DFT results

Compound  Space group  lab value  Theory  Result
GdGaO3  Pnma  -  r2SCAN meta-GGA  calculated least direct gap 4.70 eV
CuF6FrV  Imma  -  HSE06 hybrid DFT  calculated least direct gap 2.80 eV; calculated band gap with spin-orbit coupling 2.78 eV
InLaO4Sr  Pca21  -  r2SCAN meta-GGA  calculated least direct gap 3.49 eV
CdInGaGeN4  Pc  -  r2SCANh  calculated least direct gap 1.79 eV; calculated band gap with spin-orbit coupling 1.79 eV; density 6.74 g/cm³; energy above competing phases 15 meV/atom
Ag3S4U  P2/c  -  HSE06 hybrid DFT  calculated least direct gap 0.95 eV
Cl4LiV  P-1  -  HSE06 hybrid DFT  calculated least direct gap 2.72 eV
BeP2  C2/c  -  GW (G0W0 from r2SCAN)  calculated least direct gap 1.89 eV; quasiparticle weight at valence top 0.78; quasiparticle weight at conduction bottom 0.79
Li2SrTa2O7  I4/mmm  band gap = 3.9 eV (powder, diffuse reflectance); Li2SrTa2O7 (Cmcm): optical gap = 3.9 eV (roughly, at an unstated temperature, by diffuse reflectance, on a powder)  GW (G0W0 from r2SCAN)  calculated least direct gap 4.78 eV; quasiparticle weight at valence top 0.76; quasiparticle weight at conduction bottom 0.82; calculated band gap with spin-orbit coupling 4.24 eV; calculated least direct gap with spin-orbit coupling 4.72 eV
Br8HgTlV2  P1  -  HSE06 hybrid DFT  calculated least direct gap 1.80 eV
SrIrF6·2H2O  P21/c  -  r2SCAN meta-GGA  calculated least direct gap 0.57 eV
AsNaNiO4  R-3  -  HSE06 hybrid DFT  calculated least direct gap 4.75 eV
Cl4CsGeRb  I4mm  -  HSE06 hybrid DFT  calculated least direct gap 2.15 eV; calculated band gap with spin-orbit coupling 2.10 eV
AsPSnZn  I212121  -  HSE06 hybrid DFT  calculated least direct gap 1.14 eV; calculated band gap with spin-orbit coupling 1.07 eV; density 5.00 g/cm³; energy above competing phases 5 meV/atom
CuAu-ordered InGaP2  P-4m2  InGaP2 (alloy, F-43m): band gap = 1.9 eV (295 K)  HSE06 hybrid DFT  calculated least direct gap 1.82 eV
chalcopyrite ZnGeAs2  I-42d  band gap = 1.15 eV (chalcopyrite, 300 K), band gap = 1.15 eV  HSE06 hybrid DFT  calculated least direct gap 1.04 eV; calculated band gap with spin-orbit coupling 0.95 eV
K2NaTaTe4  I-42m  -  HSE06 hybrid DFT  calculated least direct gap 1.71 eV; calculated band gap with spin-orbit coupling 1.54 eV; calculated least direct gap with spin-orbit coupling 1.54 eV
Ac2CuIrO8  P-1  -  HSE06 hybrid DFT  calculated least direct gap 1.08 eV
ClF6O2Sb  P2/c  -  HSE06 hybrid DFT  calculated least direct gap 4.14 eV; calculated band gap with spin-orbit coupling 4.14 eV; calculated least direct gap with spin-orbit coupling 4.14 eV
As4CdMgSn2  I-4  -  r2SCAN+rVV10  calculated least direct gap 0.55 eV; calculated band gap with spin-orbit coupling 0.47 eV
BiZn2ScO6  R3  -  HSE06 hybrid DFT  calculated least direct gap 2.92 eV; calculated band gap with spin-orbit coupling 2.95 eV; calculated least direct gap with spin-orbit coupling 2.95 eV
Cs2NiO2  I4/mmm  -  HSE06 hybrid DFT  calculated least direct gap 4.21 eV
F4Ge2O  Cc  -  HSE06 hybrid DFT  calculated least direct gap 5.37 eV; calculated band gap with spin-orbit coupling 5.15 eV
Fr3O4Pt2  Cmcm  -  HSE06 hybrid DFT  calculated least direct gap 1.05 eV
Rb4HgP2S8  P-1  -  HSE06 hybrid DFT  calculated least direct gap 3.19 eV; calculated band gap with spin-orbit coupling 3.16 eV; calculated least direct gap with spin-orbit coupling 3.16 eV
Ba3MgO9PbU  P4/nmm  -  HSE06 hybrid DFT  calculated least direct gap 2.07 eV
K2CdZnCl6  R-3  -  HSE06 hybrid DFT  calculated least direct gap 3.74 eV; calculated band gap with spin-orbit coupling 3.73 eV
HfPoSe4  P2/m  -  HSE06 hybrid DFT  calculated least direct gap 1.72 eV; calculated band gap with spin-orbit coupling 0.98 eV; calculated least direct gap with spin-orbit coupling 0.98 eV
C16H10AgClN2O4  Pc  -  HSE06 hybrid DFT  calculated least direct gap 2.89 eV; calculated band gap with spin-orbit coupling 2.86 eV
NiPu2S4Tl  Cmcm  -  HSE06 hybrid DFT  calculated least direct gap 0.81 eV
O5V2  Fdd2  O5V2 (Pmmn): smallest direct gap = 2.3 eV (powder, diffuse reflectance)  HSE06 hybrid DFT  calculated least direct gap 4.17 eV
CaCrGe2O6  P21/c  -  r2SCAN+U  calculated least direct gap 0.97 eV
Cd3O8P2  P21/c  -  HSE06 hybrid DFT  calculated least direct gap 4.60 eV; calculated band gap with spin-orbit coupling 4.06 eV